Computed values

[r2SCAN] Gd₂ZnO₄ (C2/m, No. 12): average self-force constant of Gd = 240 N/m, average self-force constant of Zn = 195 N/m, average self-force constant of O = 167 N/m
[r2SCAN+rVV10 with HSE06 band edges] 1L-Sb₂Te₃ contacted by graphite (remark: this method failed a lab check: a barrier's change between two contacts, against spectra): barrier height ΦBn = 0.202 eV, barrier height ΦBp = 0.532 eV
[r2SCAN] Cr₂VS₄ (C2/m, No. 12): stiffness matrix element C44 = 65.8 GPa, stiffness matrix element C55 = 58.9 GPa, stiffness matrix element C66 = 61.1 GPa, stiffness matrix element C15 = -14.1 GPa, stiffness matrix element C25 = 6.1 GPa, stiffness matrix element C35 = 9.3 GPa
[PET-OMat-S (machine-learned potential)] L10 FePd (remark: without LO-TO splitting): maximum zone-center phonon frequency (no LO-TO splitting) = 255 cm-1
[TM] Mg2Pt3Ga2 (R-3m), Al substituting for Ga, 1 in 14 (remark: doubtful: it includes the strain energy of another functional's geometry): ΔE_sub = -0.47 eV
[r2SCAN+rVV10] Ho4AlSe2 (Cmcm), (023) surface: WF = 3.29 eV
[r2SCAN+rVV10] PrCoB (P4/nmm, No. 129) (remark: 4f moments left out; the magnetic order is undecided): maximum atomic magnetic moment μ_max = 0.06 Bohr magnetons, Js = 0.07 T, abs((N_↑ − N_↓)/(N_↑ + N_↓)) at EF = 5 %
[PBEsol] BaZrAu₂Ga₂ (Amm2, No. 38): electronic DOS in a window of about ±0.4 eV centered on the Fermi energy = 0.447 states/eV per atom, highest phonon frequency at q = 0 for the cell used in the calculation = 220.8 cm-1
[r2SCAN+rVV10] film of hexagonal potassium arsenide (10-10) on tetragonal copper aluminum disulfide (101): interfacial work of separation = 0.644 J/m², shortest interfacial contact distance = 2.18 Å, interface dipole = -1.26 eV
[revTPSS] Cs₅AuO₂Te (P4/mmm, No. 123), [001] axis strained by +1.5%, remaining dimensions unchanged (remark: doubtful): hole eff. mass (directional harmonic avg.) = 1.923 m₀
[r2SCAN with HSE06's shift] amorphous silicon-tellurium-selenium (9 at.% Si, 18 at.% Te and 73 at.% Se) (remark: a learned potential made the glass): index of refraction at 1550 nm = 3.090
[GFN1-xTB (tight binding)] In2GaP3 (Cmc21): lowest Γ-point phonon frequency excluding acoustic modes (imaginary reported as negative) = 43.90 cm-1
[PET-OMAD-S (machine-learned potential)] BeZn₃S₄ (I-42m, No. 121): GH = 39.83 GPa, modulus of elasticity (Hill average) = 102.4 GPa, second-order elastic constant C11 = 114.0 GPa, second-order elastic constant C12 = 62.91 GPa, second-order elastic constant C13 = 62.73 GPa, second-order elastic constant C33 = 112.9 GPa
[r2SCAN with HSE06 band edges] YAM (Y₄Al₂O₉), Y-on-Al antisite defect, Wyck. 4e, frac. coords [0.35, 0.68, 0.89]: unpaired-electron count n_unp at a net charge of +2 = 0.00, unpaired-electron count n_unp at a net charge of +1 = 1, unpaired-electron count n_unp at a net charge of 0 = 0.00, unpaired-electron count n_unp at a net charge of -1 = 1, unpaired-electron count n_unp at a net charge of -2 = 0.00
[r2SCAN] Cu₂HgSnSe₂S₂ (C2, No. 5), Cu 2p core-level photoemission, reference: copper, in space group 225: core-level binding energy referenced to the Fermi level = 932.12 eV, core-level shift = -0.58 eV, core-level binding energy shift due to initial-state effects = -1.22 eV, core-hole screening contribution to the binding energy shift = 0.64 eV
[TASK] ordered Sr₀.₈Ba₀.₂S (I4/mmm, No. 139): me* = 0.46 m₀
[HSE03+SOC] RuWO₅ (Pmma, No. 51): electronic DOS in a window of about ±0.4 eV centered on the Fermi energy = 0.203 states/eV per atom
[HSE06] CeZr₂MoO₈ (Cmmm, No. 65): calculated energy band gap = 1.64 eV
[r2SCAN+rVV10] Fr₂CuAmBr₆ (Fm-3m, No. 225): size of the spin moment per copper atom with spin-orbit interaction included = 0.16 Bohr magnetons, size of the spin moment per americium atom with spin-orbit interaction included = 5.84 Bohr magnetons, spin contribution to the total magnetic moment with SOC = 5.85 μB per formula unit
[r2SCAN] D019 WIr₃, +0.8% (11-20) biaxial strain: cell volume per atom = 14.7 Å3/atom; vs experiment: unstrained WIr3 (P63/mmc): volume 14.35 Å³/atom (diffraction)
[PBEsol] FeCoNi2 (I4/mmm): average current spin polarisation with electron–phonon scattering alone = 88 %, highest spin polarisation of the phonon-limited conductivity along any direction = 90 %, unsigned mean current spin polarisation with phonon scattering alone = 88 %, intrinsic (phonon-limited) resistivity along the easy transport direction at 300 K = 1.90 μΩ·cm
[r2SCAN] MgSi₂B₁₂ (Pnma, No. 62): root mean square displacement (RMSD) of B along the crystallographic a axis at 298 K = 0.060 Å, root mean square displacement (RMSD) of B along the crystallographic b axis at 298 K = 0.060 Å, u_rms,∥c(B, 298 K) = 0.058 Å
[r2SCAN] SrZr₅N₇ (Cmcm, No. 63): DOS at the Fermi level = 0.13 per eV per atom
[r2SCAN] CsCuCoS₂ (I-4m2, No. 119), (100)-oriented surface, thickness t = 7.7 Å: WF = 3.74 eV
[r2SCAN] LaCo4B (P6/mmm): cell volume per atom = 13.0 Å3/atom
[SCAN+rVV10] CaNiF6 (R-3) (remark: doubtful): hole eff. mass (directional harmonic avg.) = 4.118 m₀
[r2SCAN] KTaSi₃O₉ (P-6c2, No. 188): energy above hull (E_hull) = 0.0 meV/atom, atomization energy per atom = 6.47 eV per atom, crystal density = 3.80 g/cm^3, formation energy with SOC = -3.014 eV per atom
[r2SCAN+rVV10] C28H28Br2N4O10Zn (P-1): energy above hull (E_hull) = 207 meV/atom, atomization energy per atom = 4.92 eV per atom, crystal density = 1.88 g/cm^3
[r2SCAN+rVV10] KLi₂SbI₆ (R-3, No. 148): asymmetry parameter of the electric field gradient at Sb = 0.00, absolute value of eQV_zz/h at the antimony nucleus = 5.45 MHz, highest Sb NQR frequency = 1.63 MHz, Vzz(I) = 34.1 ×10²¹ V/m², asymmetry parameter of the electric field gradient at I = 0.11, absolute value of eQV_zz/h at the iodine nucleus = 568 MHz
[r2SCAN+U with spin–orbit coupling] 2H-AgCoO₂, free holes: Seebeck coefficient at 600 K and a carrier concentration of 1e+18 cm⁻³ = 876 μV/K, Seebeck coefficient at 600 K and a carrier concentration of 1e+19 cm⁻³ = 678 μV/K, Seebeck coefficient at 600 K and a carrier concentration of 1e+20 cm⁻³ = 480 μV/K, Seebeck coefficient at 600 K and a carrier concentration of 1e+21 cm⁻³ = 280 μV/K
[HSE06 with spin–orbit coupling] ilmenite MgTiO₃, n-type conduction: Seebeck coefficient at 900 K and a carrier concentration of 1e+18 cm⁻³ = -894 μV/K, Seebeck coefficient at 900 K and a carrier concentration of 1e+19 cm⁻³ = -696 μV/K, Seebeck coefficient at 900 K and a carrier concentration of 1e+20 cm⁻³ = -497 μV/K, Seebeck coefficient at 900 K and a carrier concentration of 1e+21 cm⁻³ = -298 μV/K
[r2SCAN] chalcopyrite MgSiN2 (I-42d): energy above hull (E_hull) = 33 meV/atom, atomization energy per atom = 5.33 eV per atom, crystal density = 3.16 g/cm^3; vs experiment: MgSiN2 (Pna21): density 3140 kg/m³, or 3.14 g/cm³ (ceramic, 300 K)